Calculated properties

[MACE-MPA-0 (machine-learned potential)] tetragonal TiFeNiSi2 in I-4m2, tetragonal: heat of formation = -0.6 eV per atom
[r2SCAN+D3(BJ)] rhombohedral NbS2H in R3m, rhombohedral: heat of formation = -1.1 eV per atom
[r²SCAN] hexagonal Ti2SiN in P63/mmc, hexagonal: heat of formation = -1.3 eV per atom
[r²SCAN] TaNiIr in Cmcm: heat of formation = -0.5 eV per atom
[RPBE] monoclinic Na2In2GeSe6 in Cc, monoclinic: heat of formation = -0.7 eV per atom
[r²SCAN] hexagonal Ca3RhN3 in P63/m, hexagonal: heat of formation = -0.7 eV per atom
[r²SCAN] Nb2SnC MAX phase in P63/mmc, hexagonal: heat of formation = -0.5 eV per atom
[r²SCAN] rhombohedral Sc2CuAl3 in R-3m, rhombohedral: heat of formation = -0.5 eV per atom
[LDA] K2Hg2STeSe in Cm (remark: doubtful: it includes the strain energy of another functional's geometry): heat of formation = -0.7 eV per atom
[r²SCAN] monoclinic NiSiP in P21/c, monoclinic, no spin: heat of formation = -0.3 eV per atom
[r2SCAN+rVV10] TiTaGe in I4/mmm: heat of formation = -0.5 eV per atom
[r2SCAN+rVV10] monoclinic RbLa(SeO3)2 in C2/c, monoclinic: heat of formation = -2.0 eV per atom
[r²SCAN] orthorhombic Tm3Cu4Ge4 in Immm, orthorhombic: heat of formation = -0.7 eV per atom
[r2SCAN+rVV10] rhombohedral K2Hg3Sn2 in R-3m, rhombohedral: heat of formation = -0.1 eV per atom
[r2SCAN+U] rhombohedral CaFe2SnO6 in R3, rhombohedral: heat of formation = -2.1 eV per atom
[r²SCAN] hexagonal LaCuGa in P63/mmc, hexagonal (remark: doubtful: it relaxed to a cell whose proportions differ from the given one's by over 8%): heat of formation = -0.5 eV per atom
[r²SCAN] monoclinic Sr2MgF6 in P21/c, monoclinic: heat of formation = -4.0 eV per atom
[r2SCAN+rVV10] LaSn2S4 in Cmcm: heat of formation = -1.1 eV per atom
[rev-vdW-DF2] A15 Nb3Pb in Pm-3n, cubic: heat of formation = 0.1 eV per atom [expt.: formation enthalpy = -41.6 kJ/mol (high-temperature direct synthesis calorimetry)]
[PET-MAD-S 1.6 (machine-learned potential)] fluorite-type BaCl2: heat of formation = -3.0 eV per atom [expt.: BaCl2 (Pnma): formation enthalpy = -860.1 kJ/mol (298.15 K)]
[r²SCAN] monoclinic NaTlP2O6 in C2/c, monoclinic: heat of formation = -2.1 eV per atom
[PET-OMAD-S (machine-learned potential)] orthorhombic Al5P4Sb in Imm2, orthorhombic: heat of formation = -0.5 eV per atom
[r²SCAN] Na2Ta4O11 in R-3c: heat of formation = -3.0 eV per atom
[r²SCAN] YMoC2 in Pnma: heat of formation = -0.4 eV per atom
[LAK] trigonal InSnO3 in P-31m, trigonal: heat of formation = -1.7 eV per atom
[r²SCAN] YPtGa4 in Cmcm: heat of formation = -0.7 eV per atom
[r2SCAN+rVV10] orthorhombic Sr2ZnP in Amm2, orthorhombic: heat of formation = -0.8 eV per atom
[GGA-PBEsol] ZnIn22SnO32 in P-42m: heat of formation = -1.5 eV per atom
[r²SCAN] tetragonal Sr3Mg2Zn in P4/mmm, tetragonal: heat of formation = -0.1 eV per atom
[GGA-PBEsol] KYF4 in P4/mmm: heat of formation = -3.7 eV per atom
[RPA@r2SCAN] V2Ga3 in P-1: heat of formation = -0.2 eV per atom
[r²SCAN] tetragonal BaCu2Sn2 in I4/mmm, tetragonal: heat of formation = -0.4 eV per atom